monoclinic RbUO3F [P2_1/m] by DFT (r2SCAN) => mh* (∥ b) 4.6 m_e, a-axis hole mass mh,a 5.7 m_e
orthorhombic rhenium boride (Re3B) [Cmcm] by revPBE => unit cell dimension a 2.913 Å, lattice parameter b 9.421 Å, cell parameter along the c axis 7.355 Å; vs experiment: a = 2.89, b = 9.313, c = 7.258 Å (diffraction, on the paper's own axes)
LaBi3Ti3O12 [Pc] by DFT (r2SCAN) => EFG tensor eigenvalue Vzz for La 7.10 ×10²¹ V/m², quadrupole asymmetry parameter for lanthanum 0.14, unsigned quadrupole coupling constant (QCC) of La 35.4 MHz, La NQR frequency ν_NQR (highest line) 7.56 MHz
tetragonal In4SbSe3 [I4/mmm], face: (0 0 1) by a learned potential, on slabs that it relaxed and DFT didn't => average surface energy of the equilibrium crystal shape from slabs relaxed with a machine-learned potential rather than DFT 0.44 J m⁻², fractional contribution of the dominant facet family to the Wulff surface area, using MLFF-relaxed rather than DFT-relaxed slabs 59 %, Wulff shape flatness (MLIP-relaxed slabs, no DFT relaxation) 1, Wulff shape elongation (MLIP-relaxed slabs, no DFT relaxation) 1.01, equilibrium morphology sphericity (slabs optimised by ML potential, not by DFT) 0.93, Wulff area fraction of {001} from slabs relaxed with a machine-learned potential and not with DFT 10.8 %
tetragonal intermetallic TiW2(101) slab [I4/mmm], d_slab = 11.9 Å by HSE12s => density of electronic states g(E) within roughly 0.2 eV on either side of the Fermi level 0.634 states/eV per atom
hexagonal Ti2PSb [P6_3/mmc] by DFT-PBEsol => density of electronic states g(E) within roughly 0.2 eV on either side of the Fermi level 0.345 states/eV per atom
monoclinic strontium scandium fluoride (SrSc2F8) [C2/m], Mg substitutional on Sc by DD-RSH-CAM => (0/−1) defect level above the top of the valence band 3.51 eV, (0/−1) defect level below the bottom of the conduction band 8.43 eV
Si(001)–RhSi interface, with segregated Ge by DFT (r2SCAN) => interface energy 1.36 J m⁻²
monoclinic cobalt platinum germanide (Co3PtGe4) [C2/m] by HSE12s => density of electronic states g(E) within roughly 0.2 eV on either side of the Fermi level 0.225 states/eV per atom
cubic intermetallic TiPdAuZn [F-43m] by DFT (r2SCAN) => K0 160 GPa
orthorhombic intermetallic LaNi2In5 [Immm] by DFT (r2SCAN) => avg. Bader charge (La) 1.51 e, avg. Bader charge (Ni) -0.67 e, avg. Bader charge (In) -0.03 e
monoclinic TlGaSe2 by r²SCAN+D4 => formation energy per atom -0.70 eV/atom
trigonal scandium aluminum nitride (Sc9Al3N2) [P-3m1], at 16 gigapascals by revTPSS (remark: doubtful: the average over energy may be far from the value at the Fermi level itself, and can even change the other way) => density of electronic states g(E) within roughly 0.4 eV on either side of the Fermi level 0.682 states/eV per atom
cubic intermetallic Y3Tl [Pm-3m], -0.75% (111) biaxial strain by DFT (LDA) => atomic volume 25.8 Å^3/atom
triclinic BaGa2GeS6 [P1] by r²SCAN+rVV10 => rigidity modulus 20 GPa, E-modulus 52 GPa
tetragonal nickel silver telluride (NiAgTe) [P4/nmm] by DFT (LDA) => atomic volume 17.3 Å^3/atom
KTl2PuF6 [C2/m] by DFT (r2SCAN) => formation energy relative to the convex hull 72 meV/atom, E_coh per atom 4.32 eV/atom, D_calc 6.52 g cm⁻³, SOC-corrected formation energy -2.912 eV/atom
orthorhombic Mg2InPN4 [Pmn2_1], N vacancy, crystallographic site 4b, atomic coordinates (0.21, 0.82, 0.1) by DD-RSH-CAM => (+3/+2) defect level above the top of the valence band 1.07 eV, (+3/+2) defect level below the bottom of the conduction band 2.83 eV, (+2/+1) defect level above the top of the valence band 1.13 eV, (+2/+1) defect level below the bottom of the conduction band 2.78 eV, (+1/0) defect level above the top of the valence band 2.95 eV, (+1/0) defect level below the bottom of the conduction band 0.96 eV
monoclinic intermetallic NiCu6(001) slab [C2/m], d_slab = 22.5 Å by DFT-PBEsol => theoretical energy gap 0.00 eV
YAlTeO6 [P-31c], self-trapped hole by DFT (r2SCAN) => self-trapping energy EST 0.84 eV, energy level above the valence band maximum 2.13 eV, lattice distortion energy 1.29 eV, activation energy for hopping 0.22 eV
GdTixCr1−xO3 (x = 0.25) [Pnma], random mixed crystal by hybrid DFT (HSE06) => theoretical energy gap 2.14 eV
Pd2LiSn [Fm-3m] by hybrid DFT (HSE06) => formation energy per atom -0.80 eV/atom
cubic cobalt zinc carbide (Co3ZnC) [Pm-3m], (100) face, CoZn termination above Co2C by DFT (r2SCAN) => work function 4.54 eV
tetragonal intermetallic Hf2TaIr [P4/mmm] by DFT (r2SCAN) => absorption cross section per unit volume of a small sphere in water from 400 to 700 nm 17 μm²/μm³, absorption cross section per unit volume of a small sphere in water from 700 to 1350 nm 4.2 μm²/μm³